Computed values

formula, space group, case, method, remark, result, experimental value
Y2MnC4, P-1, -, r²SCAN, -, formation energy from the elements -0.36 eV atom⁻¹, -
ordered Cd₀.₇₅Zn₀.₂₅Se₀.₀₆₂₅S₀.₉₃₇₅, No. 160, -, r2SCANh, -, volume 23.9 Å³ per atom, -
MgInSb, No. 160, "(0001)-plane biaxial strain: -3.6%, cell clamped out of plane", PET-OMat-S (machine-learned potential), doubtful: it relaxed to a cell whose proportions differ from the given one's by over 8%, strain energy 17.93 meV atom⁻¹; mean in-plane normal stress in the tension-positive convention -3.087 GPa, -
Cr3Fe3BP2, P-62m, -, r²SCAN, -, rigidity modulus 125 GPa; E 303 GPa, -
Zn₃LaSi, No. 107, -, r2SCAN+rVV10, -, volume 18.5 Å³ per atom, -
PbKFr₂F₆, No. 225, -, r2SCAN shifted to the HSE06 gap, -, static index of refraction (electronic only) 1.66; ε_∞ 2.75; refractive index n (λ = 589 nm) 1.56; lowest photon energy with direct absorption coefficient α_dir ≥ 1 μm⁻¹ 1.54 eV; calculated optical absorption onset relative to E_g 0.14 eV; lowest photon energy with direct absorption coefficient α_dir ≥ 10 μm⁻¹ 1.54 eV, -
Cs₆OTe₂, No. 225, -, TASK, -, electron effective mass m* 0.43 m0, -
SrKB₅O₉, No. 14, -, r2SCAN shifted to the HSE06 gap, -, "lowest photon energy with direct absorption coefficient α_dir ≥ 1 μm⁻¹ 7.66 eV; calculated optical absorption onset relative to E_g 0.72 eV; lowest photon energy with direct absorption coefficient α_dir ≥ 10 μm⁻¹ 8.51 eV; α at 589 nm (direct transitions only) 0.00 per μm; ideal solar cell efficiency η (thickness L = 0.5 μm, direct absorption) 0.0 %", -
NpLaTl₂S₄, No. 10, -, HSE, -, calculated band-gap energy 1.93 eV, -
BiGa₃Pt₄Sr₂, No. 115, -, r²SCAN, -, electronic density of states at the Fermi level N(E_F) 0.38 per eV per atom, -
"amorphous zirconium hafnium silicon strontium oxynitride (Hf/(Zr+Hf+Si+Sr) = 0.27, Si/(Zr+Hf+Si+Sr) = 0.18, Sr/(Zr+Hf+Si+Sr) = 0.16, N/(N+O) = 0.32)", -, -, r²SCAN, a learned potential made the glass, DC dielectric constant 17.6, -
luzonite-type In₀.₂₅Ga₀.₇₅N, -, -, SCAN+rVV10, -, calculated band-gap energy 1.30 eV, "In0.25Ga0.75N (alloy, wurtzite, P63mc): band gap = 2.71 eV (film, spectroscopic ellipsometry)"
WO₃(112̄0) slab, No. 167, "terminated by a half layer of W, with O beneath, from the bulk band edges", r²SCAN, -, surface electron affinity χ 7.12 eV, WO3 (P21/c): surface electron affinity = 6.4 eV
Sb2SSeTe, P21/m, -, vdW-DF-cx, doubtful: it includes the strain energy of another functional's geometry, formation energy from the elements -0.24 eV atom⁻¹, -
CdP6N12H4, Cmce, -, r²SCAN, -, formation energy from the elements -0.50 eV atom⁻¹, -
BaCuCO₃F₂, No. 176, -, r2SCAN+U, -, volume 12.4 Å³ per atom, BaCuCO3F2 (Pbcm): volume = 12.48 Å³/atom (diffraction)
Ba₇H₁₂At₂, No. 174, -, r²SCAN, -, Ba–H nearest-neighbor distance 2.56 Å; H–At nearest-neighbor distance 3.56 Å, -
Cd2Si3Se7S, Cm, -, ensemble Monte Carlo (on r2SCAN's valleys corrected by HSE06), -, transient electron drift velocity averaged over the initial 50 nm at 100 kV/cm 0.97 10⁷ cm/s; electron drift velocity at 100 kV/cm 0.99 10⁷ cm/s, -
BiRbGeS₄, No. 14, based on the r²SCAN-rVV10 crystal structure, HSE06 with spin-orbit coupling, -, calculated direct gap E_g^dir 2.31 eV, -
Al₂CuAgS₄, No. 121, nitrogen dopant on a sulfur site, r2SCAN with HSE06 band edges, further charges may be stable, ε(−/0) − E_v 0.89 eV; E_c − ε(−/0) 1.69 eV, -
AlFe₂(100) slab, No. 139, film thickness 4.3 Å, r²SCAN, -, specific surface energy 2.28 J m-2, -
AgLi₂I₃, No. 9, -, HSE, -, calculated direct gap E_g^dir 4.13 eV; calculated band gap in the presence of spin-orbit coupling 3.86 eV; calculated minimum direct band gap with spin-orbit coupling 3.86 eV, -
InPd₃O₆, No. 65, -, HSE, -, max. abs. magnetic moment per Pd atom (within atomic spheres) 0.30 Bohr magnetons, -
BeK₄P₂, No. 166, "vacancy on the phosphorus sublattice, under the most favorable growth conditions for the defect", r2SCAN+rVV10 with HSE06 band edges, further charges may be stable, E_form (E_F at midgap) 1.08 eV, -
Ti8P9, P63/mmc, (10-11) surface, r²SCAN, -, workfunction 4.47 eV, -
PaNaOS₂, No. 63, -, r²SCAN, -, energy above hull (E_hull) 28 meV atom⁻¹; energy of cohesion 5.54 eV atom⁻¹; D_calc 5.56 g/cm3; ΔH_f (incl. SOC) -2.313 eV atom⁻¹, -
RhFe₃Zr₄, No. 47, -, r²SCAN, -, Zr-4d N(E_F) per eV per Zr atom 0.44; Fe-3d N(E_F) per eV per Fe atom 1.00; Rh-4d N(E_F) per eV per Rh atom 0.35, -
Zn3BeSe4, I-42m, "F on Se's site, in the growth that favours it most", r2SCAN with HSE06 band edges, -, E_form (E_F at midgap) 2.05 eV, -
CuPtCaSr, No. 216, using the SrCaPtAu cell parameters, HSE, -, calculated band-gap energy 0.00 eV, -
hexagonal WC, No. 187, -, HSE06 with spin–orbit coupling, -, intrinsic a-axis thermopower at 300 K 1 μV K⁻¹; intrinsic a-axis thermopower at 600 K 6 μV K⁻¹; intrinsic a-axis thermopower at 900 K 14 μV K⁻¹; thermoelectric power of the undoped crystal parallel to the c axis at 300 K 4 μV K⁻¹; thermoelectric power of the undoped crystal parallel to the c axis at 600 K 8 μV K⁻¹; thermoelectric power of the undoped crystal parallel to the c axis at 900 K 13 μV K⁻¹, -
ZrMn₂CaO₆, No. 146, -, r2SCAN+U shifted to the HSE06 gap, -, "calculated optical absorption onset relative to E_g 0.36 eV; lowest photon energy with direct absorption coefficient α_dir ≥ 10 μm⁻¹ 1.80 eV; α at 589 nm (direct transitions only) 27 per μm; ideal solar cell efficiency η (thickness L = 0.5 μm, direct absorption) 20.5 %", -
MnZnTeSe, No. 160, -, r2SCAN+rVV10, -, average Zn vibrational frequency ω_av 145 1/cm; average Mn vibrational frequency ω_av 157 1/cm; average Te vibrational frequency ω_av 114 1/cm; average Se vibrational frequency ω_av 142 1/cm, -